First-principles data

La3Ta2N6 (I4/mmm)
functional: r²SCAN
temperature derivative of thermal pressure in the a direction at 300 K: 4.0 MPa/K
thermal pressure coefficient along the b axis at 300 K: 4.0 MPa/K
temperature derivative of thermal pressure in the c direction at 300 K: 4.3 MPa/K

Fe12As5 (R32)
functional: r2SCAN+rVV10
heat of formation: 0.0 eV/atom

AgBiP2Se6 (R-3), fluorine replacing selenium, on the 18f position with (x, y, z) = (0.0, 0.37, 0.63)
functional: r2SCAN+rVV10 with HSE06 band edges
charge-state transition level (-1/+1) referenced to the VBM: 0.87 eV
charge-state transition level (-1/+1) under the CBM: 1.17 eV

FeCr2Se4 (C2/m), (100) surface, ending in Cr over Se
functional: r²SCAN
outward relaxation of surface Cr atoms relative to the slab center: -2.69 Å

LaAg2Al2 (I4/mmm), at 3 GPa
functional: PET-OMAD-S (machine-learned potential)
remark: doubtful: it relaxed to a cell whose proportions differ from the given one's by over 8%
lowest q = 0 optical phonon frequency ν_opt (minus sign if imaginary): 93.53 cm-1

B2 TiPd (Pm-3m), at 7.5 GPa
functional: GGA-PBEsol
mean atomic volume: 15 A^3/atom
measured: TiPd (Pm-3m) at ambient pressure: volume = 16.08 Å³/atom (diffraction)

CaMn2O4 (Pnma)
functional: r2SCAN+U
E(VB) − E(VB−1) in the spin channel of the valence-band maximum: 0.00 eV

K4CaSi3O9 (Ama2)
functional: r2SCAN + SOC
valence-band spin splitting: 1 meV
conduction band spin-splitting energy: 0.00 meV

trigonal PdTe2(0001) on cubic YMg(111)
functional: r2SCAN+rVV10
work of separation W_sep: 2.83 J/m^2
shortest nearest-neighbor distance across the interface: 2.80 Å
contact potential difference: 2.09 eV

zinc-blende indium monophosphide, beryllium replacing indium complexed with sulfur replacing phosphorus
functional: HSE
remark: shallow levels aren't counted
most favorable charge state for all EF from VBM to CBM: 0 e

CaMn2PuO6 (Cm)
functional: r2SCAN+U
mean atomic volume: 11 A^3/atom

Nb3MoO8 (Cm), (010)-oriented surface, Nb3MoO8 termination above Nb3MoO8
functional: r²SCAN
tensile surface stress τ averaged over in-plane directions: 1.2 N/m

Sb5O6(PO4) (P212121)
functional: r²SCAN
electron occupation of the 5s subshell per antimony atom: 1.6
occupied Sb 5s band centre relative to the VBM: -5.85 eV
electron occupation of the 5p subshell per antimony atom: 1.5
occupied Sb 5p band centre relative to the VBM: -3.56 eV
electron occupation of the 3p subshell per phosphorus atom: 1.1
occupied P 3p band centre relative to the VBM: -5.31 eV

La4Rh7P6 (Im-3m)
functional: r²SCAN
plasma energy ħω_p: 2.10 eV
root-mean-square Fermi velocity: 2.45 ×10⁵ m/s
λ × ρ0: 30.0 ×10⁻¹⁶ Ω m²
transport spin polarization Pt: -4 %

Li4LaPd2 (P42/mnm), (110)-oriented surface
functional: RPBE
RPBE ΔE_ads(*H): -0.26 eV

Ga2TeS2 (Cc)
functional: r²SCAN
heat of formation: -0.6 eV/atom

CaBi(BO3)2 (R-3)
functional: r²SCAN
main component Vzz of the EFG tensor at Ca: -2.14 ×10²¹ V/m²
ηQ(Ca): 0.00
modulus of the calcium nuclear quadrupole coupling e²Qq/h: 2.11 MHz
highest ν_NQR(Ca): 0.452 MHz
main component Vzz of the EFG tensor at Bi: -2.57 ×10²¹ V/m²
ηQ(Bi): 0.00

TmMn2Ge2 (I4/mmm)
functional: r²SCAN
shear modulus: 47.9 GPa
Young's modulus of elasticity: 121 GPa
Poisson's ratio: 0.27
density: 7.99 g/cm³
K: 87.1 GPa
universal anisotropy factor AU: 0.02

digallium pentatelluride (Cmc21)
functional: PET-MAD-S 1.6+D3(BJ) (machine-learned potential)
shear modulus (VRH average): 13.03 GPa
VRH-averaged elastic modulus E: 32.07 GPa
highest phonon frequency at q = 0 for the cell used in the calculation: 250.2 cm-1
Poisson's ratio (Hill): 0.231

perovskite praseodymium scandium oxide
functional: r²SCAN
shortest Sc–O bond length: 2.09 Å
shortest Pr–O bond length: 2.37 Å

Cs2VOF4·H2O (C2/c)
functional: r2SCAN+U
electron occupation of the 5p subshell per cesium atom: 6.0
occupied Cs 5p band centre relative to the VBM: -7.49 eV
electron occupation of the 3d subshell per vanadium atom: 2.9
occupied V 3d band centre relative to the VBM: -3.37 eV
electron occupation of the 2p subshell per oxygen atom: 4.9
occupied O 2p band centre relative to the VBM: -4.06 eV

InGa5BAs7 (R3m), +3% strain applied along the [0001] axis
functional: GGA-PBEsol
mean atomic volume: 23 A^3/atom

Ba2Ti2O5 (Pmmm)
functional: GGA-PBEsol
heat of formation: -3.0 eV/atom

La4CoPdI2 (P2/m)
functional: r2SCAN+rVV10
unscreened plasma energy of the conduction electrons: 2.32 eV
lowest of the three principal unscreened plasma energies: 0.75 eV
energy of the lowest plasmon mode: 9.66 eV
solar absorptance of an opaque sample: 57 %
fraction of daylight transmitted by a 10-nm-thick film: 43 %
hyperbolic bandwidth: 0.31 eV